DFT results

Within r2SCAN meta-GGA, Rh5CuIn4 (P4/mmm, no. 123) is found to have a worst-axis ρ0λ of 32.3 ×10⁻¹⁶ Ω m².
Ba4CoFeN4 (P2_1/m, no. 11) was studied in HSE06 hybrid DFT (remark: the magnetic order is undecided), where its largest site-resolved magnetic moment equals 1.82 Bohr magnetons and its saturation magnetic polarisation Js equals 0.00 T.
Within r2SCAN meta-GGA, SrRh2As2 (I4/mmm, no. 139) is found to have an a-axis resistivity at 300 K of 51 micro-ohm cm and a ρc(300 K) of 51 micro-ohm cm.
ScIrTe3 (R-3, no. 148) was studied in r2SCAN+rVV10, where its mass density equals 7.98 g/cm3, its E_coh equals 4.61 eV per atom and its total DOS at the Fermi energy equals 0.097 per eV per atom.
RbLiPtBr6 (P312, no. 149) was studied in r2SCAN+rVV10 shifted to the HSE06 gap, where its ordinary refractive index at 589 nm equals 2.20 and its refractive index along the c axis at 589 nm equals 2.10.
YIrGe2 (Immm, no. 71) was studied in r2SCAN meta-GGA, where its lightness (L*) equals 71, its CIE 1976 a* coordinate equals 1, its color parameter b* equals -1 and its CIE 1976 a,b chroma equals 1.
P4/nmm ZrS(001) on R-3m SrCN2(01-12) was studied in r2SCAN+rVV10 (remark: this method failed a lab check: work of separation), where its interfacial work of separation equals 0.556 J m-2.
Within r2SCAN+U+rVV10, MgTiI4 (P2/m, no. 10) is found to have a largest local spin moment inside an integration sphere of 1.69 Bohr magnetons.
Within r2SCAN meta-GGA, Zn4Al5 (I4/mmm, no. 139) is found to have a bandwidth of hyperbolic dispersion of 0.00 eV and a mean ε2 over 800–2500 nm (interband only, no Drude term) of 25.
Within r2SCAN meta-GGA, YHSe (P-6m2) is found to have a ∂Eg/∂p of 0.5 meV/GPa, a calculated volumetric deformation potential of the energy gap of -0.05 eV, a calculated derivative of the smallest direct gap with respect to ln V of 0.11 eV and a modulus of hydrostatic compression of 87.3 GPa.
Th2Fe9Si (P3m1, no. 156) was studied in r2SCAN meta-GGA, where its shear modulus of elasticity equals 67 GPa and its Young modulus equals 170 GPa.
Within r2SCAN meta-GGA, Mn2GaSe4 (Fd-3m, no. 227) is found to have a bare intraband plasma frequency ħω_p of 2.01 eV, a lowest plasmon energy of 17.66 eV, a solar absorptivity of the opaque material of 69 %, a fraction of daylight transmitted by a 10-nm-thick film of 65 % and a mean ε2 over 800–2500 nm (interband only, no Drude term) of 10.
Within r2SCAN+rVV10 with HSE06 band edges, a vacancy on the Se sublattice (V_Se) in ordered AgAlTe0.5Se1.5 (C2, no. 5) (site 4c at 0.25 0.27 0.71, in the growth that favours it most) is found to have an E_form at the VBM (q = +2) of 0.86 eV, an E_form at the VBM (q = 0) of 1.76 eV, an E_form at the VBM (q = -1) of 3.56 eV and an E_form at the VBM (q = -2) of 5.94 eV.
the largely disordered Tl3Ti–amorphous HfO2 interface, with 7 interfacial O atoms per nm² was studied in r2SCAN with HSE06 band edges (remark: a learned potential made the glass; doubtful), where its p-type Schottky barrier equals 3.711 eV.
AgAlB4 (P6/mmm, no. 191) was studied in MACE-MPA-0 (machine-learned potential), where its lowest ω_opt(Γ) (< 0 if imaginary) equals -51.22 1/cm.
As-site O (O_As) in Ba2SrAs4 (Fdd2, no. 43) (site 16b at 0.09 0.33 1.0, in the growth that favours it most) was studied in r2SCAN+rVV10 with HSE06 band edges (remark: further charges may be stable), where its midgap formation energy equals 1.88 eV.
Within HSE06 hybrid DFT, Al2BN2Sb (P3m1, no. 156) (remark: doubtful: it includes the strain energy of another functional's geometry) is found to have a formation energy per atom of -0.5 eV per atom.
wurtzite CdSe (P63mc) (at 2 GPa) was studied in PBEsol+D3, where its V/N equals 27 Å3/atom. Experimentally, CdSe (P63mc) at ambient pressure has a volume of 28.05 Å³/atom (diffraction).
Within r2SCAN meta-GGA, Li2PaMoO6 (P-1, no. 2) is found to have a saturation magnetic polarisation Js of 0.10 T.
Within r2SCAN meta-GGA, Ti3HfCN3 (P4/mmm, no. 123) (+4.5% uniaxial strain along [110], other dimensions held) is found to have a mean nearest-neighbour distance of 2.190 Å, a shortest Hf–neighbor distance in the first coordination shell of 2.190 Å and a distance from hafnium to the furthest atom in its first coordination sphere of 2.216 Å.
Within r2SCAN shifted to the HSE06 gap, strontium zinc oxide (Pnma, no. 62) is found to have an index of refraction along a at a wavelength of 589 nm of 1.91, a refractive index for 589 nm light polarised parallel to the b-axis of 1.95 and a refractive index along the c axis at 589 nm of 1.95.
Within r2SCAN shifted to the HSE06 gap, Tl3Sc2VS6 (C2/m, no. 12) is found to have a zero-frequency electronic refractive index of 2.83, a clamped-ion dielectric permittivity ε(∞) of 8.01, a RI at 589 nm of 2.95, a long-wavelength refractive-index anisotropy of 0.247, a Δn(589 nm) of 0.279 and a direct absorption onset at α = 1 μm⁻¹ of 1.29 eV.
Electron carriers in PdAl (P2_13, no. 198) was studied in r2SCAN with spin–orbit coupling (remark: The undoped crystal's own electrons and holes change the coefficient by 10 μV/K or more up to 10²¹ per cm³ at 300 K, up to 10²¹ at 600 K and up to 10²¹ at 900 K, and the second set's often at heavier doping and lower temperature too. Those values, of which some even have their sign reversed, hang on the overlap, and on giving electrons and holes the same relaxation time. HSE06 gives these bands no gap), where its S at carrier concentration 1e+18 cm⁻³ and T = 900 K equals 32 uV/K, its S at carrier concentration 1e+19 cm⁻³ and T = 900 K equals 32 uV/K, its S at carrier concentration 1e+20 cm⁻³ and T = 900 K equals 31 uV/K and its S at carrier concentration 1e+21 cm⁻³ and T = 900 K equals 27 uV/K.
Within HSE06 with spin–orbit coupling, SnSe3 (P2_1/m, no. 11) is found to have a Seebeck coefficient S (undoped, DOS scattering, 300 K) of 39 uV/K, a Seebeck coefficient S (undoped, DOS scattering, 600 K) of 61 uV/K and a Seebeck coefficient S (undoped, DOS scattering, 900 K) of 66 uV/K.
Hg on Se's site in cinnabar-type HgSe (P3221) (in the growth that favours it most) was studied in r2SCAN+rVV10 with HSE06 band edges, where its E_form at the VBM (q = +2) equals -0.67 eV, its E_form at the VBM (q = +1) equals 0.23 eV and its E_form at the VBM (q = 0) equals 1.16 eV.
KIrSe2 (R-3m, no. 166) (on the lattice of KIrS2) was studied in r2SCAN meta-GGA, where its harmonic mean of the directional hole effective masses equals 0.714 mₑ, its arithmetic mean of the Voigt and Reuss shear moduli equals 46.11 GPa, its Hill-averaged Young's modulus equals 122.0 GPa, its elastic stiffness c11 equals 224.6 GPa and its elastic stiffness c12 equals 91.21 GPa.
Within r2SCAN meta-GGA, the (110) surface of Nb4Fe5Sb4 (P-43m) is found to have a surface formation energy of 1.6 J m-2.
The (110) surface of Nb6SbTe (Pm-3, no. 200) (a half-occupied layer of SbTe termination above 2 Nb) was studied in r2SCAN meta-GGA, where its mean E_surf equals 1.90 J m-2 and its mean tensile surface stress averaged over in-plane directions equals 2.8 N/m.
TlSbF4 (C2, no. 5) was studied in DFT (PBEsol), where its bulk modulus K equals 13 GPa.
Within r2SCAN meta-GGA, Ca3NiAl3Ge2 (P-62m, no. 189) is found to have a magnitude of e²qQ/h at the Ni site of 12.7 MHz, a highest ν_NQR(Ni) of 6.33 MHz, a Vzz at the Al nucleus of -1.77 ×10²¹ V/m², an EFG asymmetry (Al) of 0.27, a magnitude of e²qQ/h at the Al site of 6.29 MHz and a highest ν_NQR(Al) of 1.86 MHz.
Within r2SCAN meta-GGA, CsBe4(BO3)3 (Pnma, no. 62) is found to have a formation energy per atom of -2.8 eV per atom.
The (100) surface of trivanadium heptoxide (C2/c, no. 15) was studied in r2SCAN+U, where its E_ads(H) on an anion equals -1.18 eV.